DFT results

At the optB88-vdW level, Al4 W1 [#8] shows a ΔHf of -0.2 eV per atom.

At the r2SCAN meta-GGA level, Pt1 Rh1 Ru1 [#107] shows a ΔHf of 0.0 eV per atom.

At the r2SCAN meta-GGA level, Bi1 Lu3 O14 Sn4 [#166] shows a ΔHf of -2.5 eV per atom.

At the r2SCAN meta-GGA level, As1 Cu1 Pd5 [#123] shows a ΔHf of -0.2 eV per atom.

As measured, K2S5 (P212121) has a formation enthalpy of -469 kJ/mol, or -0.694 eV per atom (at 298 K, from a table of recommended values). At the r2SCAN+rVV10 level, K2S5 [P212121] shows a ΔHf of -0.7 eV per atom.

At the r2SCAN+U+rVV10 level, Ce1 Cl6 Mn1 [#12] shows a ΔHf of -1.9 eV per atom.

At the OFR2 level, CuGeSiP3 [Cm] (remark: doubtful: it includes the strain energy of another functional's geometry) shows a ΔHf of -0.1 eV per atom.

At the HSEsol level, K4 Sb10 Sn6 Zn7 [#161] shows a ΔHf of -0.2 eV per atom.

According to r2SCAN meta-GGA, Ir4 Nb3 V1 [#139] has a ΔHf of -0.6 eV per atom.

At the MACE-MPA-0 (machine-learned potential) level, Al5 Ir2 Nb1 [#139] shows a ΔHf of -0.6 eV per atom.

Measurements on Li3PO4 (phase not stated) find a formation enthalpy of -2095.8 kJ/mol (298.15 K). According to RPA@r2SCAN, lithium orthophosphate [#121] (remark: doubtful: it includes the strain energy of another functional's geometry) has a ΔHf of -2.6 eV per atom.

According to r2SCAN meta-GGA, Hf1 Rh3 Zr2 [#164] has a ΔHf of -0.8 eV per atom.

According to r2SCAN+rVV10, MgHgO2 [Pmmn] (remark: doubtful: it includes the strain energy of another functional's geometry) has a ΔHf of -1.6 eV per atom.

According to r2SCAN meta-GGA, Hf1 In2 Pt9 [#123] has a ΔHf of -0.7 eV per atom.

At the rVV10 level, Ir1 Ti1 [#51] shows a ΔHf of -0.9 eV per atom.

At the r2SCAN meta-GGA level, Ga1 Lu1 Ni1 [#187] shows a ΔHf of -0.6 eV per atom.